post-perovskite calcium iridate (CaIrO3)
functional: DFT-r2SCAN
equilibrium volume at 300 K: 11.42 Å3/atom
density at 300 K: 8.15 g cm⁻³
bulk modulus without zero-point or thermal effects: 177 GPa
K(T = 0 K): 172 GPa
K(T = 300 K): 169 GPa
heat capacity Cp at 300 K: 99.0 J/(mol K)
experimental value: volume = 11.30 Å³/atom (100 K, diffraction), bulk modulus = 180.2 GPa (powder, in situ x-ray diffraction under pressure)

Zr2PdAu (Pmc2_1)
functional: DFT-r2SCAN
energy above the hull (EAH): 21 meV atom⁻¹
cohesive energy per atom: 5.34 eV per atom
electronic density of states at the Fermi level N(EF): 0.91 per eV per atom
Sommerfeld parameter γ from the bare DOS at EF: 8.60 mJ/(mol K²)
ρ_calc: 10.25 g cm⁻³
heat of formation with spin-orbit effects included: -0.648 eV per atom

La4Rh2Cu (Cm)
functional: DFT-r2SCAN
energy above the hull (EAH): 47 meV atom⁻¹
cohesive energy per atom: 4.87 eV per atom
electronic density of states at the Fermi level N(EF): 0.74 per eV per atom
Sommerfeld parameter γ from the bare DOS at EF: 12.18 mJ/(mol K²)
ρ_calc: 7.11 g cm⁻³

Ba3SiO (Imma)
functional: DFT-r2SCAN
minimum optical phonon frequency ω_min at the Γ point (imaginary modes negative): 13.17 cm⁻¹
average linear CTE at 300 K: 12.73 ×10⁻⁶ K⁻¹
mode-averaged Grüneisen parameter at T = 300 K: 1.225
Cp(300 K): 121.30 J/(mol K)
entropy at 298.15 K: 215.35 J/(mol K)

CaSc2Zn6 (P6/mmm)
functional: DFT-r2SCAN
energy above the hull (EAH): 40 meV atom⁻¹
cohesive energy per atom: 2.44 eV per atom
electronic density of states at the Fermi level N(EF): 0.51 per eV per atom
Sommerfeld parameter γ from the bare DOS at EF: 10.89 mJ/(mol K²)
ρ_calc: 5.31 g cm⁻³

PtSb
functional: DFT-r2SCAN
ΔV/V on formation from the elements: -10.9 %
formation energy relative to the pure elements: -82.8 kJ/mol
energy with respect to the most stable combination of other phases: 1.34 kJ/mol
Young's modulus E: 93.8 GPa
K: 137 GPa
shear modulus: 34 GPa

(010)-oriented MnIr5 surface (Cmmm), thickness t = 17.0 Å
functional: PBEsol+DMFT
Sommerfeld parameter γ: 33.042 mJ/(mol K²)

CaYbHg2Sn2 (P3m1)
functional: DFT-r2SCAN
energy above the hull (EAH): 2 meV atom⁻¹
cohesive energy per atom: 2.51 eV per atom
electronic density of states at the Fermi level N(EF): 0.19 per eV per atom
Sommerfeld parameter γ from the bare DOS at EF: 2.64 mJ/(mol K²)
ρ_calc: 9.04 g cm⁻³
heat of formation with spin-orbit effects included: -0.620 eV per atom

Na3CrF6 (P21/c)
functional: harmonic phonons (r²SCAN+U, with PBEsol+U's Born charges)
upper limit over lower limit of the lowest-frequency gap in the r2SCAN+U phonon spectrum (set to 1 without a gap): 1.24
r2SCAN+U ZPE: 49.6 meV atom⁻¹
r2SCAN+U vibrational entropy S_vib at 298 K: 248 J/(mol K)
vibrational heat capacity Cv at 298 K from r2SCAN+U harmonic phonons: 213 J/(mol K)

Sc2Ti4Ga3C3 (C2/c)
functional: DFT-r2SCAN
energy above the hull (EAH): 18 meV atom⁻¹
cohesive energy per atom: 5.68 eV per atom
electronic density of states at the Fermi level N(EF): 0.33 per eV per atom
Sommerfeld parameter γ from the bare DOS at EF: 9.5 mJ/(mol K²)
ρ_calc: 5.07 g cm⁻³

V12Al3As (Pmmm)
functional: DFT-r2SCAN
energy above the hull (EAH): 80 meV atom⁻¹
cohesive energy per atom: 4.62 eV per atom
electronic density of states at the Fermi level N(EF): 1.20 per eV per atom
Sommerfeld parameter γ from the bare DOS at EF: 45.4 mJ/(mol K²)
ρ_calc: 5.82 g cm⁻³

AgCuO2 (P21/c)
functional: PBEsol+DMFT
Sommerfeld parameter γ: 4.168 mJ/(mol K²)